Calculated properties

[PBEsol] Ba2Lu2O5 [P4/mmm], +3% biaxial strain in the (001) plane, other dimensions held: min. optical phonon freq. at Γ (imag. as negative) = -52.70 cm⁻¹, mean high-frequency relative permittivity = 4.382, static refractive index n(0) averaged over directions = 2.093, birefringence Δn (ne − no) = 0.034
[Boltzmann equation in r2SCAN+rVV10] Nb2RuS6 [Cm], temperature: 300: directionally averaged lattice thermal conductivity κL at room temperature from the r2SCAN phonon BTE = 34.55 W/m·K, smallest eigenvalue of the κL tensor at room temperature (r2SCAN-BTE) = 2.78 W/m·K, max-to-min anisotropy ratio of the phonon thermal conductivity at room temperature from r²SCAN BTE calculations = 18.76, r2SCAN BTE mode-averaged phonon linewidth normalized by frequency at room temperature = 0.30 %, fractional contribution of intermode tunnelling to κph at room temperature from the phonon Boltzmann equation in r2SCAN = 0.21 %
[r2SCAN] Fe5Ni2Pt [I4/mmm]: mean imaginary part of the interband dielectric function from 800 to 2500 nm = 28
[r2SCAN+rVV10] RbAu3Se2 [P-3m1]: highest phonon frequency ω_max = 250 cm⁻¹, maximum longitudinal phonon frequency at the Gamma point = 248 cm⁻¹, mean vibrational frequency = 98 cm⁻¹, Debye temperature ΘD based on the mean phonon frequency ⟨ω⟩ = 187 K, max. phononic bandgap width = 78 cm⁻¹, E_ZPE = 18.2 meV per atom
[r2SCAN + spin-orbit coupling] LaFeCoSi2 [I-4m2]: μ_orb of Co (spins ∥ c) = 0.048 μ_B
[r2SCAN] Pd8Sn2Te [I4/mmm]: unscreened Drude plasma frequency ħω_p = 4.55 eV, lowest unscreened intraband plasma energy over electric-field directions = 4.25 eV, −ε′/ε″ (633 nm) = 0.53, solar absorptance αs (opaque) = 36 %, T_vis of a 10 nm film = 28 %, width of the hyperbolic frequency range = 0.00 eV
[TM] ScAgCd2 [Fm-3m]: average volume per atom = 19 Å^3/atom
[r2SCAN] PuRhHg [Cmcm]: DOS(EF) (with SOC) = 1.18 per eV per atom
[r2SCAN+SOC] ordered VS1.25Te0.75 [P3m1]: electronic density of states near the Fermi level (within about 0.4 eV) = 0.646 states/eV per atom, maximum local spin moment = 1.446 μ_B, largest orbital moment magnitude on any atom = 0.042 μ_B
[r2SCAN+rVV10] Ba2MgAs2 [Cmc2_1], temperature: 600 K: intragranular κ_lat along the a axis (grain size 100 nm) = 1.1 W/m·K, κL along b in a single 100 nm grain = 0.56 W/m·K, c-axis lattice thermal conductivity of a single 100 nm grain = 0.80 W/m·K
[r2SCAN] CuAu-ordered CuInS2 [P-4m2]: B/G = 2.74, longitudinal wave velocity = 4.82 km s⁻¹, shear sound velocity = 2.39 km s⁻¹, mean sound velocity vm = 2.68 km s⁻¹, Debye temperature TD = 289 K, minimal lattice thermal conductivity (k_min) = 0.70 W/m·K [expt.: CuInS2 (I-42d): Debye temperature 273 K (T -> 0 K)]
[r2SCAN] Fe3Pd2Ni [Imma]: average volume per atom = 13 Å^3/atom
[r2SCAN+U and HSE06] Ga4Cr2O9 [P-3c1]: electronic contribution to the dielectric constant = 4.27, ε_ion = 8.40, refractive index n = 2.07, birefringence magnitude = 0.019, sub-bandgap reflectance = 0.121, electronic contribution to the polarizability = 18.1 Å³ per formula unit
[PBEsol] TiSi3TaC5 [P3m1]: average volume per atom = 12 Å^3/atom
[r2SCAN] Sr2ZnGe3 [P6_3/mmc]: product of resistivity and electron mean free path along the least favourable axis = 305 ×10⁻¹⁶ Ω m²
[r2SCAN+rVV10 shifted to the HSE06 gap] TiTeSe4 [C2/m]: calculated absorption edge offset above Eg = 0.34 eV, optical absorption edge at 10 μm⁻¹ (direct transitions only) = 1.04 eV, η_max of an ideal 0.5 μm thick solar cell (direct transitions only) = 7.8 %
[LDA] HfZrIr2Co2In2 [P-4m2], -2.4% biaxial strain parallel to (001), zero out-of-plane strain (remark: doubtful): E_strain = 23.80 meV per atom
[r2SCAN+rVV10] Sn2PTe [R-3m]: Sn-site Vzz = 1.48 ×10²¹ V/m², EFG asymmetry parameter η at the Sn site = 0.00, P-site Vzz = -1.04 ×10²¹ V/m², EFG asymmetry parameter η at the P site = 0.00, Te-site Vzz = 13.2 ×10²¹ V/m², EFG asymmetry parameter η at the Te site = 0.00
[r2SCAN + spin-orbit coupling] Ba2TeF2 [I4/mmm], mobile electrons: thermoelectric power (TEP) at 600 K with doping of 1e+18 per cubic centimetre = -550 μV K⁻¹, thermoelectric power (TEP) at 600 K with doping of 1e+19 per cubic centimetre = -354 μV K⁻¹, thermoelectric power (TEP) at 600 K with doping of 1e+20 per cubic centimetre = -172 μV K⁻¹, thermoelectric power (TEP) at 600 K with doping of 1e+21 per cubic centimetre = -63 μV K⁻¹
[r2SCAN] Nb6Ru2Al [C2/m]: product of resistivity and electron mean free path along the least favourable axis = 19.6 ×10⁻¹⁶ Ω m²
[PBEsol] CaPd7 [Fm-3m], Co_Pd center (next to 12 Pd), 1 in every 28 substituted: electronic density of states near the Fermi level (within about 0.4 eV) = 1.107 states/eV per atom, maximum local spin moment = 2.175 μ_B
[PBEsol] Sr5MgIn4, (110)-oriented film, around 9 angstroms thick, outermost indium swapped out for mercury: workfunction = 2.8 eV
[r2SCAN+D3(BJ)] C8H26Al2N4 [P-1], biaxial ε∥ = +2%, (001) plane: hole eff. mass (directional harmonic avg.) = 3.191 m0, E_strain = 0.313 meV per atom, mean in-plane stress (negative in compression) = 0.340 GPa
[r2SCAN] La3Pt4Cu2 [C2/m]: mean La Bader volume = 20.8 Å^3, mean Pt Bader volume = 25.8 Å^3, mean Cu Bader volume = 15.9 Å^3
[HSE06 + spin-orbit coupling] Si1−xGex (x = 0.875)–Si1−xGex (x = 0.21875) heterointerface grown on Si(001): barrier height for electrons going from Si0.125Ge0.875 to Si0.78125Ge0.21875 = -0.267 eV, barrier height for holes going from Si0.125Ge0.875 to Si0.78125Ge0.21875 = 0.689 eV, calculated energy gap of Si0.125Ge0.875 = 0.534 eV, calculated energy gap of Si0.78125Ge0.21875 = 0.956 eV
[LDA] CdMn2O4 [Imma]: maximum local spin moment = 4.082 μ_B
[r2SCAN shifted to the HSE06 gap] SrCa2N2 [P-3m1]: zero-frequency electronic refractive index = 2.26, electronic contribution to the dielectric constant = 5.13, refractive index at a wavelength of 589 nm = 2.41, optical birefringence (λ → ∞) = 0.054, 589 nm birefringence = 0.069, Abbe number (νd) = 10
[DD-r2SCANH] BiGaCl6 [R-3]: calculated band gap Eg = 4.2 eV
[r2SCAN+U] MnMoO4 [C2/m]: average volume per atom = 13 Å^3/atom [expt.: volume 14.23 Å³/atom (diffraction)]
[r2SCAN] SrNi2RuGa4 [R-3m] (remark: metallic, and in good metals electrons carry most of the heat): B/G = 1.68, longitudinal wave velocity = 4.72 km s⁻¹, shear sound velocity = 2.72 km s⁻¹, mean sound velocity vm = 3.02 km s⁻¹, Debye temperature TD = 349 K, minimal lattice thermal conductivity (k_min) = 0.85 W/m·K
[BEEF-vdW] fct FePt: longitudinal sound velocity = 4.53 km s⁻¹, shear sound velocity = 2.42 km s⁻¹, Debye temperature TD = 327 K [expt.: FePt (L1_0, P4/mmm): Debye temperature 340 K (correlated Debye model)]
[HSE06] K2ZrTaO6 [Fm-3m], neutral V_Zr center, pure-element reservoirs, 40-atom supercell (remark: doubtful: it includes the strain energy of another functional's geometry): formation enthalpy = 21.6 eV